{"compound": "SbI2Cl7", "space_group": "P-1", "method": "optB86b-vdW, from the elastic constants", "longitudinal sound velocity vl (polycrystalline average) [km/s]": 2.07, "shear-wave speed in the polycrystal [km/s]": 1.11, "θD from the elastic constants Cij [K]": 110}
{"compound": "orthorhombic platinum monogermanide", "method": "r²SCAN, from the elastic constants", "longitudinal sound velocity vl (polycrystalline average) [km/s]": 4.25, "shear-wave speed in the polycrystal [km/s]": 2.15, "θD from the elastic constants Cij [K]": 282, "expt.": "Debye temperature 274 K (orthorhombic MnP-type, ceramic, calorimetric, low-temperature specific heat fit below 6 K)"}